Formula & Space group & System & Method & Remark & Result & experimental value \\
\hline
Cs$_{3}$BeH$_{5}$ & I4/mcm & - & r²SCAN+rVV10 & - & D$_{calc}$ 3.67 g/cc; signed distance to the hull of all other phases (positive above) 8 meV per atom; cohesive energy per atom 2.37 eV per atom & - \\
K$_{2}$Ni$_{3}$S$_{2}$ & R$\bar{3}$m & - & PBE & - & calculated band gap 0.00 eV & - \\
Tl$_{2}$BaSe$_{2}$ & P$\bar{3}$m1 & - & r²SCAN+rVV10 & - & D$_{calc}$ 6.78 g/cc; signed distance to the hull of all other phases (positive above) 27 meV per atom; cohesive energy per atom 3.66 eV per atom & - \\
Ge$_{5}$Si$_{9}$ & R3m & Bi replacing Ge (site 5 of 5), 1-in-15 replacement & GFN1-xTB (tight binding) & - & calculated HOMO-LUMO energy gap ΔE$_{HL}$ 0.000 eV & - \\
Ge$_{2}$S$_{3}$Br$_{2}$ & P$\bar{3}$ & - & r²SCAN+D4 & - & average volume per atom 29.4 Å^3/atom & - \\
BeZnSeTe & P3m1 & +1.5% biaxial strain in the (0001) plane & PBEsol & - & lowest zone-centre optic mode frequency (negative when imaginary) 58.55 cm⁻¹; isotropic average of the lattice thermal conductivity tensor at 300 K 18.64 W m⁻¹ K⁻¹; κ$_{L}$ perpendicular to c at 300 K 20.31 W m⁻¹ K⁻¹; κ$_{ph}$ ∥ c at 300 K 15.30 W m⁻¹ K⁻¹; mean phonon thermal conductivity κ$_{ph}$ at 300 K, excluding phonon-isotope scattering 20.38 W m⁻¹ K⁻¹ & - \\
Li$_{2}$MnN$_{2}$ & I$\bar{4}$ & - & r²SCAN+rVV10 & - & D$_{calc}$ 3.20 g/cc; signed distance to the hull of all other phases (positive above) 64 meV per atom; cohesive energy per atom 3.87 eV per atom; density of states at the Fermi energy 0.15 per eV per atom & - \\
GaBAs$_{2}$ & R3m & +3% strain applied along the [0001] axis & PBEsol & - & strain-induced change in total energy 10.10 meV per atom; uniaxial stress (+ tensile, − compressive) 5.885 GPa & - \\
hcp lutecium & - & +1% strain applied along the [0001] axis & PET-OMAD-S (machine-learned potential) & - & lowest zone-centre optic mode frequency (negative when imaginary) 64.30 cm⁻¹ & - \\
WMoN & R3m & fixed TaMoN cell & PW91 & - & D(E) averaged from about 0.2 eV below to about 0.2 eV above E$_{F}$ 0.585 states/eV per atom; avg. Fermi velocity v$_{F}$ 3.876 10⁵ m/s & - \\
NaAlSiO$_{4}$ & I$\bar{4}$ & - & PBEsol & - & total magnetic moment per atom 0.00 μB per atom & - \\
Al$_{2}$GaP$_{2}$As & P3m1 & +3% biaxial (10$\bar{1}$0) strain at constant perpendicular cell length & GW (G0W0 from PBE) & - & calculated band gap 1.50 eV & - \\
VCuO$_{4}$ & Imma & - & r2SCAN & - & calculated band gap 0.35 eV & - \\
rock-salt rubidium hydride & - & - & PBE & - & VRH Poisson's ratio 0.200; polycrystalline longitudinal sound velocity 2.962 km/s; polycrystalline transverse sound velocity 1.815 km/s; Debye temperature from elastic constants 197.2 K & - \\
Heusler ScPd2Al & Fm-3m & - & PET-OMAD-S (machine-learned potential) & - & polycrystalline longitudinal sound velocity 4.873 km/s; polycrystalline transverse sound velocity 2.146 km/s; Debye temperature from elastic constants 288.2 K & - \\
YAl$_{2}$Si$_{2}$ & P$\bar{3}$m1 & - & LDA & - & average volume per atom 19.2 Å^3/atom & volume = 20.06 Å³/atom (diffraction) \\
CsSrAsO$_{4}$ & Cmcm & - & r2SCAN & without LO-TO splitting & highest phonon wavenumber at q = 0 (without LO–TO splitting) 846 cm⁻¹ & - \\
LiGaSiO4 & R3 & - & r2SCAN & - & total magnetic moment per atom 0.00 μB per atom & - \\
LiBi$_{3}$O$_{4}$Br$_{2}$ & Amm2 & - & HSE06 & - & calculated band gap 3.34 eV & - \\
MgWMoO$_{4}$ & Ima2 & - & r²SCAN+U & - & average volume per atom 12.0 Å^3/atom & - \\
MnCr$_{2}$O$_{6}$ & P$\bar{3}$1m & - & r²SCAN+U & - & D$_{calc}$ 5.06 g/cc; density of states at the Fermi energy 0.314 per eV per atom & - \\
aluminum orthoniobate & Pnc2 & biaxially strained by -2.25% in the (100) plane & PBEsol & - & lowest zone-centre optic mode frequency (negative when imaginary) 143.9 cm⁻¹ & - \\
silicon(IV) oxide & Pccn & biaxially strained by +1.6% in the (100) plane & PBEsol & - & average volume per atom 14.0 Å^3/atom & unstrained SiO2 (P3221): volume = 12.56 Å³/atom (diffraction) \\
Ti$_{3}$Cd$_{2}$ & I4/mmm & - & r2SCAN & - & D$_{calc}$ 6.62 g/cc; signed distance to the hull of all other phases (positive above) 38 meV per atom; cohesive energy per atom 3.28 eV per atom; density of states at the Fermi energy 0.75 per eV per atom & - \\
CsSn$_{2}$I$_{5}$ & P4/mmm & - & r²SCAN+rVV10 & - & D$_{calc}$ 4.88 g/cc; cohesive energy per atom 2.64 eV per atom & - \\
TlCoTi$_{2}$O$_{6}$ & P$\bar{3}$1m & - & r2SCAN & - & D$_{calc}$ 5.17 g/cc; signed distance to the hull of all other phases (positive above) 70 meV per atom; cohesive energy per atom 5.71 eV per atom & - \\
Li2MgTiO4 & I-4m2 & - & PBE & - & D$_{calc}$ 3.40 g/cc; signed distance to the hull of all other phases (positive above) 29 meV per atom; cohesive energy per atom 5.43 eV per atom & - \\
ordered Ta$_{0.5}$Nb$_{0.5}$C & P4/mmm & - & PBEsol & - & elastic constant C$_{13}$ 151.1 GPa; elastic constant C$_{33}$ 704.5 GPa; elastic constant C$_{44}$ 170.7 GPa; VRH Poisson's ratio 0.241; polycrystalline longitudinal sound velocity 7.375 km/s; polycrystalline transverse sound velocity 4.310 km/s & - \\
ScCoSi & Pnma & - & PBE & - & heat of formation -0.84 eV per atom & - \\
strontium zincate & Pnma & (001) surface plane, thickness t = 16.9 Å & PBEsol & - & ⟨d$_{NN}$⟩ 2.075 Å; geometric slab thickness excluding atomic radii 15.58 Å; minimum interatomic distance 1.871 Å & - \\
LiMn$_{5}$O$_{6}$ & P$\bar{1}$ & - & r²SCAN+U & - & average volume per atom 10.3 Å^3/atom & - \\
BAl$_{2}$P$_{2}$As & P3m1 & - & PBEsol & - & elastic constant C$_{13}$ 50.34 GPa; elastic constant C$_{33}$ 217.5 GPa; elastic constant C$_{44}$ 45.81 GPa; VRH Poisson's ratio 0.257; empirical Vickers hardness estimate 8.261 GPa; polycrystalline longitudinal sound velocity 7.393 km/s & - \\